{"compound": "Nb2Ru4Mo3", "space_group": "P-3m1", "method": "HISS", "electronic density of states near the Fermi level (within about 0.2 eV) [states/eV per atom]": 0.557}
{"compound": "CuAgHgSiTe4", "space_group": "I-4", "method": "HSE06", "computed bandgap [eV]": 0.67}
{"compound": "scheelite-type calcium molybdate", "space_group": "I4_1/a", "system": "scandium-on-calcium substitution, 1 in 8", "method": "r2SCAN+rVV10", "computed largest gap near E_F [eV]": 3.291, "computed occupied-unoccupied gap [eV]": 0.000, "expt.": "undoped CaMoO4 (tetragonal scheelite, I41/a): band gap 3.79 eV (powder, UV-vis diffuse reflectance)"}
{"compound": "NaBrF2", "space_group": "R-3m", "method": "SOGGA", "electron effective mass [m_0]": 0.80}
{"compound": "La2CuMnO5", "space_group": "P-6m2", "method": "r2SCAN+U", "density [g cm⁻³]": 5.49, "density of states at the Fermi energy [per eV per atom]": 0.01}
{"compound": "NaSb5Te8", "space_group": "P2/m", "system": "temperature: 600, bands: hse06, carriers: holes, doping: 19", "method": "strained cells' levels (r2SCAN, without spin-orbit coupling)", "deformation potential constant for holes [eV]": 3.9}
{"compound": "MgCd4S5", "space_group": "I-4", "system": "magnesium-site vacancy", "method": "r2SCAN+rVV10 with HSE06 band edges", "zero-phonon line for electron capture in charge state -1 [eV]": 1.19, "relaxation energy E_rel (electron capture, initial charge -1) [eV]": 0.52, "mean energy of the phonons coupled to electron capture by a center of charge -1 [meV]": 18, "Huang–Rhys factor (lower bound) for electron capture in the -1 charge state": 29.2, "classical barrier for nonradiative electron capture in the -1 charge state [eV]": 0.21, "vertical emission energy for radiative electron capture by the -1 state [eV]": 0.66}
{"compound": "Mn2Pd8Bi", "space_group": "C2/m", "method": "r²SCAN", "magnetic moment per atom [μ_B/atom]": 0.00}
{"compound": "Au3HfTe4", "space_group": "P-43m", "method": "r2SCAN+rVV10", "heat of formation [eV/atom]": -0.35}
{"compound": "Ti3Al5", "space_group": "Fmm2", "method": "HSE06", "atomic volume [Å³ per atom]": 16.3}
{"compound": "BiGaCl6", "space_group": "R-3", "method": "PBEsol", "electron effective mass [m_0]": 0.97}
{"compound": "Al4N3P", "space_group": "P-43m", "method": "PET-OMAD-S (machine-learned potential)", "minimum optical phonon frequency ω_min at the Γ point (imaginary modes negative) [1/cm]": 211.6, "orientation-averaged phonon thermal conductivity at 300 K [W m⁻¹ K⁻¹]": 63.90, "orientation-averaged phonon thermal conductivity at 300 K for isotopically pure material [W m⁻¹ K⁻¹]": 63.91}